Calculated properties

zincblende zinc selenide (F4̄3m) was studied in r²SCAN+SOC, where its valence split off energy equals 0.37 eV, its valence spin splitting equals 0.00 meV and its conduction spin splitting equals 0.00 meV.

Within r²SCAN-L, hexagonal Co₃Mo₂Pt (P6̄m2) is found to have a magnetic moment of 0.61 μB/atom.

rhombohedral AgF₁₂Ga₃K₂ (R3̄m) was studied in DFT-r2SCAN, where its energy above hull equals 18 meV/atom, its cohesive energy equals 4.10 eV/atom and its density equals 3.98 g/cm³.

tetragonal Co₂GaNb₂Sb (I4̄2d) (at 600 K) was studied in DFT-r2SCAN, where its lattice thermal conductivity (a) equals 9.3 W/(m K), its lattice thermal conductivity (b) equals 9.3 W/(m K) and its lattice thermal conductivity (c) equals 8.6 W/(m K).

orthorhombic Cu₂La₂O₅ (Pbam) (+2.4% biaxial strain in the (001) plane, other dimensions held) was studied in DFT-HSE06, where its calculated band gap equals 0.00 eV.

Within DFT-r2SCAN, Eu2O2(CN2) (P-3m1) is found to have a nearest neighbours (C–N) of 1.23 Å and a nearest neighbours (Eu–O) of 2.29 Å.

Within DFT-r2SCAN, monoclinic Au₂Sc₂SiSn (Pm) is found to have an electrons per atom (filled shells, Sc 3d) of 1.9, a band centre from the valence band top (filled shells, Sc 3d) of -2.52 eV, an electrons per atom (filled shells, Au 5d) of 9.5, a band centre from the valence band top (filled shells, Au 5d) of -5.87 eV, an electrons per atom (filled shells, Sn 5s) of 1.5 and a band centre from the valence band top (filled shells, Sn 5s) of -7.88 eV.

triclinic CuO₈V₃ (P1̄) was studied in DFT-r2SCAN (remark: without LO-TO splitting), where its highest zone-center phonon equals 933 cm-1.

hexagonal As₂FeHf₂ (P6₃/mmc) was studied in DFT-r2SCAN, where its density equals 10.93 g/cm³, its energy above competing phases equals 174 meV/atom, its cohesive energy equals 5.37 eV/atom and its states at Fermi level equals 0.49 per eV per atom.

Within DFT-r2SCAN, cubic Ni₆Y₁₂Zn (Im3̄) is found to have a magnetic moment of 0.10 μB/atom.

the orthorhombic BaFeKO₃(001) surface (Cmce) (terminated by O over Ba, from the bulk band edges) was studied in DFT-HSE06, where its surface electron affinity equals 0.61 eV.

Within DFT-r2SCAN, YPt2In2 (P4/nmm) is found to have a colour CIELAB (L*) of 76, a colour CIELAB (a*) of 5, a colour CIELAB (b*) of 9 and a colour CIELAB (C*) of 10.

Within DFT-r2SCAN, monoclinic F₉PdPt₂ (C2) is found to have a magnetic moment of 0.00 μB/atom.

tetragonal GaHg₃Sr (I4mm) (+1.5% uniaxial strain along [100]) was studied in SG4, where its density of states within about 0.2 eV of the Fermi level equals 0.422 states/eV per atom, its energy relative to the unstrained cell equals 0.724 meV/atom and its uniaxial stress, positive in tension equals 0.719 GPa.

cubic La₆Pd₁₃Zn₄ (Im3̄m) was studied in DFT-r2SCAN, where its wavelength (dip in reflectance) equals 430 nm and its reflectance (dip in reflectance) equals 42 %.

As measured, Fe4CoB2P (alloy, tetragonal Cr5B3 type, I4/mcm) has a saturation moment per atom of 0.8387 μB (5 K, SQUID magnetometry). Within DFT-r2SCAN, Fe4CoB2P (I4/mcm) is found to have a largest atomic moment of 2.12 μB, a magnetisation of 1.44 T, a size of the spin polarisation at Fermi level of 54 % and a lead of parallel spins over the best other order of 6 meV per magnetic atom.

Within DFT-r2SCAN, the (010) surface of MgSiAsP (Cc) (ending in P over Si, from the bulk band edges) is found to have a surface ionization energy of 5.50 eV.

trigonal CrP₄Sn₃ (P3̄) was studied in r²SCAN+rVV10 (remark: the magnetic order is undecided), where its magnetic moment equals 0.35 μB/atom.

Within DFT-r2SCAN, Lu3ScS6 (R3) is found to have a bulk modulus of 83 GPa.

monoclinic Co₂(OH)₃Cl (cobalt hydroxychloride) (C2/m) was studied in r²SCAN+U, where its highest phonon frequency equals 3744 cm-1, its highest longitudinal phonon frequency at gamma equals 3744 cm-1, its mean phonon frequency equals 762 cm-1, its Debye temperature of the mean phonon frequency equals 1462 K, its widest phonon gap equals 2819 cm-1 and its zero point energy equals 141.7 meV/atom.

a CrSi2-type TaGe₂(0001)/3C-Ag(111) junction was studied in r²SCAN+rVV10, where its work of separation equals 2.25 J/m², its shortest distance across equals 2.74 Å and its contact potential equals 0.0315 eV.

CuAu-ordered GaInSb₂ (P4̄m2) was studied in r²SCAN+rVV10, where its quadrupole coupling size (Ga) equals 3.23 MHz, its highest NQR line (Ga) equals 1.62 MHz, its field gradient Vzz (Sb) equals -4.25 ×10²¹ V/m², its field gradient's asymmetry (Sb) equals 0.73, its quadrupole coupling size (Sb) equals 55.7 MHz and its highest NQR line (Sb) equals 15.4 MHz.

tetragonal Ag₂O₄Sr (I4₁/a) was studied in DFT-HSE06, where its calculated band gap equals 2.47 eV.

tetragonal Ca₂Ge₃PdZn₄ (P4̄m2) was studied in DFT-r2SCAN, where its absorption of a small sphere in water (400 to 700 nm) equals 11 μm²/μm³ and its absorption of a small sphere in water (700 to 1350 nm) equals 8.2 μm²/μm³.